Computed values

Calculations on Mg2PtPd3 (Cmmm) (+2.25% biaxial strain in the (001) plane) with PBEsol yield a volume of 15.3 Å³/atom. With N12, we obtain for O2 Si1 Sn1 Sr6 (P4/mmm, tetragonal) (superlattice, 1/1 stacking) a volume of 25.4 Å³/atom. Calculations on La4 S2 Sb1 Se1 (Pmmm, orthorhombic) with PET-MAD-S 1.6 (machine-learned potential) yield a volume of 28.5 Å³/atom. With r2SCAN, we obtain for Ni2 P1 Ta1 (Pnma, orthorhombic) a volume of 12.2 Å³/atom. With r2SCAN, we obtain for La2 Pt1 Zn1 (Amm2, orthorhombic) a volume of 26.4 Å³/atom. With r2SCAN, we obtain for Ba1 Pt2 Zn1 (R-3m, rhombohedral) a volume of 23.9 Å³/atom. Calculations on Fr2 O8 V3 (P4bm, tetragonal) with r2SCAN+U yield a volume of 19.3 Å³/atom. With rev-vdW-DF2, we obtain for P8 Se11 Te1 (P1, triclinic) a volume of 24.9 Å³/atom. With r2SCAN, we obtain for In4 Ir1 Sr1 (Pmma, orthorhombic) a volume of 24.2 Å³/atom. With r2SCAN, we obtain for Cu2 Ni1 Rh1 (P4mm, tetragonal) a volume of 11.9 Å³/atom. Calculations on cubic Laves phase SmRh2 with rev-vdW-DF2 yield a volume of 18.0 Å³/atom. Experimentally, it has a volume of 17.61 Å³/atom (diffraction). Calculations on Co2 Hf3 Sc2 (P-1, triclinic) with r2SCAN yield a volume of 19.1 Å³/atom. Calculations on Pr2Zn5Sn (Cmcm) with r2SCAN yield a volume of 20.9 Å³/atom. Measurements on Pr2Zn5Sn (Cmcm) find a volume of 21.02 Å³/atom (200 K, diffraction). Calculations on Ag4 Cu2 Y3 (C2/m, monoclinic) with r2SCAN yield a volume of 20.7 Å³/atom. With HISS+SOC, we obtain for Bi1 Cl6 Li1 (P312, trigonal) a volume of 25.5 Å³/atom. With r2SCAN+D3(BJ), we obtain for C4H4N8 (P2_1/c, monoclinic) (at 1.5 GPa) a volume of 9.3 Å³/atom. Measurements on C4H4N8 (P21/c) at ambient pressure find a volume of 10.52 Å³/atom (293 K, diffraction).